DFT results

HSE06 gives Li2Ag3OsO6 (C2/m) a theoretical smallest valence-to-conduction band separation at the same k-point of 1.09 eV.
r²SCAN+rVV10 gives C5H9LiO2 (#14) a ratio of bulk to shear moduli (K/G) of 2.16, a compressional wave velocity of 4.11 km s⁻¹, a transverse wave speed cT of 2.20 km s⁻¹, an average speed of sound of 2.46 km s⁻¹, a Debye temperature θD of 360 K and a κL,min of 1.1 W/(m·K).
r²SCAN gives Mg8Ir2Ga (C2/m) a first-neighbor distance r(Mg–Ir) of 2.65 Å and a first-neighbor distance r(Mg–Ga) of 2.82 Å.
r²SCAN predicts that Sr2MgPt4As3 (#115) has a bare conduction-electron plasma energy Ep of 3.90 eV, a smallest principal value of unscreened ħω_p of 3.48 eV, a lowest-energy plasmon of 14.01 eV, a Q_LSP (−ε′/ε″) at 633 nm of 0.14, an opaque-surface solar absorptance α_sol of 48 % and a visible transmittance T_vis at a film thickness of 10 nm of 39 %.
r²SCAN predicts that the (100) surface plane of BaRuIrGe2 (#119) (17.1 Å thick) has a work function of 3.8 eV.
PBEsol predicts that Rb2TlRhF6 (Fm-3m) has a lowest optical phonon frequency at Γ (imaginary shown as negative) of -70.76 cm-1.
PBEsol predicts that K3TaSeTe3 (#160) has a conduction-band effective mass of 0.94 m₀.
PBEsol gives Bi2O2Te (I4/mmm) (remark: doubtful: it relaxed to a cell whose proportions differ from the given one's by over 8%) a DOS near EF (about ±0.4 eV) of 0.083 states/eV per atom.
r²SCAN gives Ti8MoAl2 (#12) a magnetization M of 0.0 μ_B/atom.
HSE06 gives Sr2NiSbO6 (#12) a theoretical energy band gap of 1.0 eV.
r²SCAN+rVV10 predicts that AgS2IO8 (#12) has a conduction-band effective mass of 1.00 m₀.
r²SCAN gives Ba4SeTe3 (#47) (external pressure of 3 GPa) a first-shell Ba bond distance (max.) of 3.479 Å and a volume strain εV of -7.519 %.
r²SCAN+U gives KPuI4 (#36) a theoretical smallest valence-to-conduction band separation at the same k-point of 1.52 eV and a theoretical Eg (with SOC) of 1.49 eV.
r²SCAN gives ScZrN (#187) (remark: metallic, and in good metals electrons carry most of the heat) an electronic contribution to the thermal conductivity at 300 K (Wiedemann–Franz law) of 15 W/(m·K), a ratio of bulk to shear moduli (K/G) of 1.84, a compressional wave velocity of 6.41 km s⁻¹, a transverse wave speed cT of 3.60 km s⁻¹, an average speed of sound of 4.01 km s⁻¹, a Debye temperature θD of 474 K and a κL,min of 1.2 W/(m·K).
r²SCAN+rVV10 with HSE06 band edges gives interstitial Sb in ScSbSe3 (P21/m) (in the growth that favours it most) (remark: further charges may be stable) a formation energy in the +3 charge state with the Fermi level at the valence band maximum of 1.16 eV, a formation energy in the +1 charge state with the Fermi level at the valence band maximum of 1.52 eV, a formation energy in the 0 charge state with the Fermi level at the valence band maximum of 2.16 eV and a formation energy in the -1 charge state with the Fermi level at the valence band maximum of 2.78 eV.
r²SCAN predicts that CrZrO4 (#109) has an E_f of -2.8 eV atom⁻¹.
HSE06 predicts that B2 TiFe has a V/N of 15 Å^3/atom. When it is measured, the volume is 13.18 Å³/atom (diffraction).
r²SCAN gives Ca2BiVO6 (Cmc21) a single-crystal elastic constant C11 of 139 GPa, a single-crystal elastic constant C12 of 26.4 GPa, a single-crystal elastic constant C13 of 52.6 GPa, a single-crystal elastic constant C22 of 85.3 GPa, a single-crystal elastic constant C23 of 47.8 GPa and a single-crystal elastic constant C33 of 188 GPa.
r²SCAN predicts that Pt5CuSi (P4/mmm) has a first-neighbor distance r(Pt–Si) of 2.44 Å and a first-neighbor distance r(Pt–Cu) of 2.74 Å.
r²SCAN predicts that C13H17N7O (#2) has a r2SCAN band gap without spin-orbit coupling of 3.28 eV.
r²SCAN with HSE06 band edges gives a Mn-for-Cd substitution in Cd3O2S (#9) (Wyck. 4a, frac. coords. 0.06 0.23 0.51) an unpaired electron count at charge +3 of 2, an unpaired electron count at charge +2 of 3, an unpaired electron count at charge +1 of 4 and an unpaired electron count at charge 0 of 5.
r²SCAN predicts that Sc4Os7Ge6 (#229) has a scandium electric field gradient (Vzz) of 7.13 ×10²¹ V/m², an EFG asymmetry parameter η at the Sc site of 0.00, a modulus of the scandium nuclear quadrupole coupling e²Qq/h of 37.9 MHz, a maximum scandium nuclear quadrupole resonance (NQR) frequency of 8.13 MHz, a germanium electric field gradient (Vzz) of -3.13 ×10²¹ V/m² and an EFG asymmetry parameter η at the Ge site of 0.00.
HSE06 gives Cu5Si (#189) (-1% uniaxial strain parallel to [11-20]) a lowest optical phonon frequency at Γ (imaginary shown as negative) of 90.99 cm-1.
r²SCAN+rVV10 gives RbMnP (#129) (absolute temperature 300 K) a size of cubic forces relative to harmonic forces in per cent for classical thermal motion of 21, a percentage share of four-phonon interactions in the scattering of heat-conducting phonons of 9 and a Wigner coherence term as a percentage of total κL of 1.
r²SCAN + SOC gives positive charge carriers (holes) in Ag3PO4 (#121) (remark: The undoped crystal's own electrons and holes change the coefficient by 10 μV/K or more up to 10¹⁹ per cm³ at 600 K and up to 10²⁰ at 900 K, and the second set's often at heavier doping and lower temperature too. Those values, of which some even have their sign reversed, hang on the gap, and on giving electrons and holes the same relaxation time. r2SCAN usually makes a gap too narrow. HSE06 gives these bands a gap of 1.64 eV) an absolute Seebeck coefficient S(T = 900 K) at doping level N = 1e+18 cm⁻³ of -159 uV/K, an absolute Seebeck coefficient S(T = 900 K) at doping level N = 1e+19 cm⁻³ of -83 uV/K, an absolute Seebeck coefficient S(T = 900 K) at doping level N = 1e+20 cm⁻³ of 329 uV/K and an absolute Seebeck coefficient S(T = 900 K) at doping level N = 1e+21 cm⁻³ of 206 uV/K.
r²SCAN+U predicts that Cu2NiO4 (#12) (remark: elastically unstable) has a single-crystal elastic constant C11 of 97.7 GPa, a single-crystal elastic constant C12 of 46.0 GPa, a single-crystal elastic constant C13 of 51.1 GPa, a single-crystal elastic constant C22 of 264 GPa, a single-crystal elastic constant C23 of 50.7 GPa and a single-crystal elastic constant C33 of 189 GPa.
r²SCAN+rVV10 predicts that Pn-3m cuprous oxide (110) grown on F-43m boron arsenide (110) has a separation work of 1.08 J/m^2, a shortest interatomic distance across the interface of 2.10 Å and an interfacial dipole energy of -0.39 eV.
MS-PBEl gives Nb2Co2SiGe (#115) an E_f of -0.6 eV atom⁻¹.
r²SCAN + SOC predicts that electrons in MgP2 (Cmce) has a maximum power factor divided by relaxation time at 300 K of 6.7 ×10¹⁰ W/(m K² s), a maximum power factor divided by relaxation time at 600 K of 25 ×10¹⁰ W/(m K² s) and a maximum power factor divided by relaxation time at 900 K of 51 ×10¹⁰ W/(m K² s).
the study of a defect (r²SCAN+rVV10, against HSE06's band edges) predicts that Pd on Si's site in Ag2SiSe3 (Cmc21) has a ΔEf of the defect at midgap under optimal growth conditions for its formation of 1.10 eV.
r²SCAN+rVV10 gives RbTbS2 (#166) a me* (∥ ab) of 0.48 m₀ and an electron effective mass along the c axis of 0.67 m₀.
r²SCAN and r²SCAN+rVV10 gives CuIn5Se4S4 (#111) an εs of 12.